{"compound": "NaCrSi2O6", "space_group": "C2/c", "experimental value": "ordered moment 2.3 μB (for Cr)", "method": "B3LYP", "spin moment of Cr [μB]": 2.43}